{"compound": "KNa2Sb", "space_group": "Fm-3m", "method": "r2SCAN", "theoretical band gap [eV]": 1.44, "measured": "band gap 1.0 eV (cubic, p-type photocathode)"}
{"compound": "Li3Ce2NpSe6", "space_group": "C2/m", "method": "r2SCAN", "theoretical band gap [eV]": 0.83}
{"compound": "Zr₂CuSb₃", "space_group": "P-4m2, #115", "method": "HSE06", "theoretical band gap [eV]": 0.00}
{"compound": "AuPb₃", "space_group": "I-42m, #121", "method": "HSE12s", "theoretical band gap [eV]": 0.00, "measured": "band gap 0 eV (tetragonal, a metal, no gap)"}
{"compound": "CaAuSb", "space_group": "P63mc", "system": "(11-20) surface, 4.6 Å film", "method": "HSE06", "theoretical band gap [eV]": 0.68}
{"compound": "Sn₂Ta₂O₇", "space_group": "C2/m, #12", "method": "DD-RSH-CAM+SOC", "theoretical band gap [eV]": 3.16}
{"compound": "BaP₂TeO₈", "space_group": "C2/m, #12", "method": "HSE06", "theoretical band gap [eV]": 4.20}
{"compound": "orthorhombic perovskite AgNbO₃", "space_group": "Pbcm, #57", "system": "at the r²SCAN equilibrium geometry", "method": "G0W0@r2SCAN, plus r2SCAN's shift by spin-orbit coupling", "theoretical band gap [eV]": 3.25, "measured": "band gap 2.8 eV (polycrystal, UV-vis absorption)"}
{"compound": "zinc-blende Si₀.₅Ge₀.₅", "system": "at 6 GPa", "method": "r2SCAN", "theoretical band gap [eV]": 0.67, "measured": "Si0.5Ge0.5 (alloy, amorphous): optical gap 1.45 eV (film, hydrogenated a-Si,Ge:H, about 50 at.% Ge, glow discharge, Tauc plot)"}
{"compound": "BaMgAlGe₂", "space_group": "I-4m2, #119", "method": "r2SCAN", "theoretical band gap [eV]": 0.00}
{"compound": "TeSe3O", "space_group": "P1", "system": "+4.5% uniaxial strain along [010], other dimensions held", "method": "B3PW91", "theoretical band gap [eV]": 2.19}
{"compound": "Sc₄CBi₂", "space_group": "I4/mmm, #139", "method": "r2SCAN", "theoretical band gap [eV]": 0.00}
{"compound": "NaBaSrO₆I", "space_group": "F-43m, #216", "method": "r2SCANh+SOC", "theoretical band gap [eV]": 4.43}
{"compound": "C₁₂H₈Br₂FeN₄", "space_group": "Pnnm, #58", "method": "HSE06", "theoretical band gap [eV]": 2.57}
{"compound": "Al3NAs2", "space_group": "I-4m2", "system": "+4.5% biaxial strain in the (001) plane", "method": "evGW0@r2SCAN", "theoretical band gap [eV]": 1.85}
{"compound": "rutile TiO₂", "system": "at 2.5 GPa", "method": "HSE06", "theoretical band gap [eV]": 3.45, "measured": "TiO2 (rutile, P42/mnm) at ambient pressure: band gap 3.0 eV"}